When InAlP2 (R3m) (+1% (11-20) biaxial strain) is calculated with DFT-r2SCAN, the mean atomic volume is 23.4 Å³ per atom.
We ran DFT-r2SCAN on NdAg2Ge2 (I4/mmm) and found that its mean atomic volume is 20.3 Å³ per atom.
We ran DFT-r2SCAN on BiCrO4F (C2/m) and found that its mean atomic volume is 16.0 Å³ per atom.
We ran DFT-r2SCAN on In2SeCl4 (I4/mmm) and found that its mean atomic volume is 31.1 Å³ per atom.
We ran SevenNet-l3i5 (machine-learned potential) on Mn5Pt (Pmmm) and found that its mean atomic volume is 12.3 Å³ per atom.
We ran DFT-r2SCAN on Na2Hg2OsO6 (C2/m) and found that its mean atomic volume is 16.0 Å³ per atom.
When HfTeO5 (C2/c) is calculated with DFT-r2SCAN, the mean atomic volume is 12.5 Å³ per atom.
We ran rVV10 on SnHfNb2S8 (P2/m) and found that its mean atomic volume is 21.9 Å³ per atom.
When LiIrPbH6 (F-43m) is calculated with DFT-r2SCAN, the mean atomic volume is 10.8 Å³ per atom.
When YCuMnGe2 (I-4m2) (ε_[110] = +1.5%, uniaxial) is calculated with DFT (LDA), the mean atomic volume is 16.2 Å³ per atom.
When CsNpBr4 (Cmcm) is calculated with r2SCAN+U, the mean atomic volume is 44.2 Å³ per atom.
We ran DFT-r2SCAN on SmRuAsO (P4/nmm) and found that its mean atomic volume is 17.0 Å³ per atom.
When Zr2TiRh2In3 (Amm2) is calculated with DFT-r2SCAN, the mean atomic volume is 19.3 Å³ per atom.
We ran DFT-HSE06 on Cu3Se2 (R32) (P = 4 GPa) and found that its mean atomic volume is 16.3 Å³ per atom. Measurements on Cu3Se2 (P-421m) at ambient pressure find a volume of 17.54 Å³/atom (diffraction).
We ran BEEF-vdW on ZrMoSe3Te (P3m1) and found that its mean atomic volume is 25.8 Å³ per atom.
When SnSiO4 (Pmmm) is calculated with rigid-ion Morse (force field), the mean atomic volume is 10.2 Å³ per atom.
When half-Heusler CuMgBi (F-43m) is calculated with DFT (LDA), the mean atomic volume is 20.9 Å³ per atom.
We ran r2SCAN+rVV10 on Sr3SnI2 (C2/c) and found that its mean atomic volume is 39.5 Å³ per atom.
We ran PBEsol+D3(BJ) on Li2GeS3 (Imm2) and found that its mean atomic volume is 19.3 Å³ per atom.
We ran DFT-r2SCAN on LiV3O8 (P21/m) and found that its mean atomic volume is 11.2 Å³ per atom. Measurements on it find a volume of 11.48 Å³/atom (diffraction).
When TiAg2Au (I4/mmm) is calculated with DFT-PBEsol, the mean atomic volume is 16.4 Å³ per atom.
When Ba2Pt (R-3m) is calculated with SevenNet-l3i5 (machine-learned potential), the mean atomic volume is 49.0 Å³ per atom.
We ran SCAN on IrPt2Zn (P4/mmm) and found that its mean atomic volume is 14.0 Å³ per atom.
When Ba2CdB2O6 (C2/m) is calculated with DFT-PBEsol, the mean atomic volume is 13.4 Å³ per atom.